Computed values

When delta-tungsten mononitride is calculated with DFT-PBEsol, the bulk modulus is 407 GPa. Measurements on it find a bulk modulus of 383 GPa. When Pd7B3 in P6_3mc is calculated with DFT (r2SCAN), the interband ε2 (3 eV) is 11 and the interband ε2 (5 eV) is 7.9. We ran DFT (r2SCAN) on LaRh2IrB in P4/mmm and found that its field gradient Vzz (La) is 3.84 ×10²¹ V/m², its field gradient's asymmetry (La) is 0.00, its quadrupole coupling size (La) is 19.1 MHz, its highest NQR line (La) is 4.10 MHz and its field gradient Vzz (Rh) is -4.73 ×10²¹ V/m². We ran DFT (r2SCAN) on AuPd5Ca6 in Immm and found that its interband ε2 (3 eV) is 4.9 and its interband ε2 (5 eV) is 3.5.